DFT results

| Crystal | Space group | Case | experiment | Method | Remark | Result |
|---|---|---|---|---|---|---|
| Nb2Se2S | P21/m | - | - | r2SCAN | - | CIELAB lightness 68; color coordinate a* 2; CIELAB yellow-blue coordinate b* 1; chroma C* 2 |
| NiCu8Al3 | C2 | Li substituting for Cu (site 5 of 5), 1 in 32 | - | vdW-DF2 | doubtful: it includes the strain energy of another functional's geometry | substitution energy E_sub -0.33 eV |
| zirconium niobium boride (ZrNbB4) | No. 51 | superlattice period 2 + 2 | - | HISS+SOC | - | electronic density of states near the Fermi level (within about 0.4 eV) 0.225 states/eV per atom |
| hafnium iridium germanide (Hf2IrGe2) | No. 127 | - | - | r2SCAN | - | volume per atom 17.1 A^3/atom |
| dysprosium uranium carbide (Dy2UC3) | No. 12 | - | - | r2SCAN | - | heat of formation -0.47 eV per atom |
| ZrTi3Pd12 | P4/mmm | - | - | r2SCAN | - | zirconium electric field gradient (V_zz) 0.12 ×10²¹ V/m²; electric field gradient asymmetry η at the zirconium nucleus 0.00; absolute value of the nuclear quadrupole coupling constant of zirconium 0.496 MHz; Zr NQR frequency ν_NQR (highest line) 0.149 MHz |
| PbSi4C | Imm2 | -1.2% uniaxial strain along [010] | - | HISS | - | calculated energy band gap 0.00 eV |
| In2Te5(I) | - | - | - | r2SCAN+rVV10 | - | F_vib including zero-point energy at 50 K 16 meV per atom; F_vib including zero-point energy at 100 K 7 meV per atom; F_vib including zero-point energy at 200 K -25 meV per atom; F_vib including zero-point energy at 298 K -70 meV per atom; F_vib including zero-point energy at 600 K -250 meV per atom; F_vib including zero-point energy at 1000 K -549 meV per atom |
| wurtzite-stannite Cu2MgSiS4 | - | small hole polaron | - | r2SCAN | no self-trapped carrier was found | E_ST 0.00 eV |
| hexagonal LiO | No. 194 | +1.5% uniaxial strain parallel to [1-100] | unstrained LiO (P63/mmc): volume = 8.47 Å³/atom (diffraction) | r2SCAN | - | volume per atom 8.0 A^3/atom |
| In2Al3PAs4 | No. 44 | - | - | GW (G0W0 from PBEsol) | - | calculated lowest direct bandgap 1.760 eV |
| Sc2Zn4AlGa3 | C222 | on the lattice of Y2Zn4AlGa3 | - | PET-OMat-S (machine-learned potential) | - | softest optical mode frequency at q = 0 (negative if unstable) 21.16 cm^-1 |
| erbium cadmium neptunium oxide (ErCdNpO6) | No. 102 | - | - | r2SCAN | - | shortest Np–O distance 2.01 Å; shortest Er–O distance 2.20 Å; shortest Cd–O distance 2.26 Å |
| VSb(PO4)2 | P21/m | - | - | r2SCAN+U and HSE06 | - | highest longitudinal-optic (LO) polar mode frequency 1303 cm^-1 |
| Sn2O3 | R-3 | +2.4% biaxial strain in the (0001) plane | - | rVV10 | - | elastic strain energy 9.820 meV per atom; average of the two in-plane principal stresses (tension taken as positive) 3.740 GPa |
| Cu6SnWS8 | F-43m | - | - | HSE06 + SOC | - | equilibrium electron-hole pair density of the undoped crystal at 900 K 5.5e+15 cm⁻³ |
| CoAuSn2 | P-3m1 | - | - | r2SCAN | - | density 10.6 g cm⁻³ |
| vanadium palladium telluride (VPd6Te) | No. 123 | - | - | r2SCAN + SOC | - | m_orb(Te) for M ∥ c 0.000 μ_B |
| VWAsP | No. 31 | - | - | r2SCAN | - | V 3d partial density of states at the Fermi level per eV per V atom 0.89; W 5d partial density of states at the Fermi level per eV per W atom 0.57; As 4s partial density of states at the Fermi level per eV per As atom 0.008; As 4p partial density of states at the Fermi level per eV per As atom 0.082; P 3p partial density of states at the Fermi level per eV per P atom 0.085 |
| Y5CuTe4 | C2/m | temperature: 300 | - | r2SCAN+rVV10 | - | Γ_4ph/Γ_total of heat-carrying phonons at 300 K (r2SCAN, BTE) 9.9 %; phonon mean-free-path at a normalised accumulated thermal conductivity of 0.5 at 300 K (Peierls–Boltzmann equation, r²SCAN) 24.7 nm |
| P63/mmc ZrNi3(0001) on F-43m CdSe(111)A | - | - | - | r2SCAN+rVV10 | this method failed a lab check: work of separation | W_sep 2.08 J/m2 |
| L12 Fe3Ga | - | +2% axial strain along [110] at fixed cross-section | - | LDA | - | magnetic moment per atom 1.72 μB per atom |
| Mn3FeNi2 intermetallic | No. 123 | - | - | PBEsol | doubtful: it relaxed to a cell whose proportions differ from the given one's by over 8% | compression modulus 185 GPa |
| La on Cd2SeTe(110) | - | - | - | r2SCAN | - | areal energy density of the interface -4.26 J/m2 |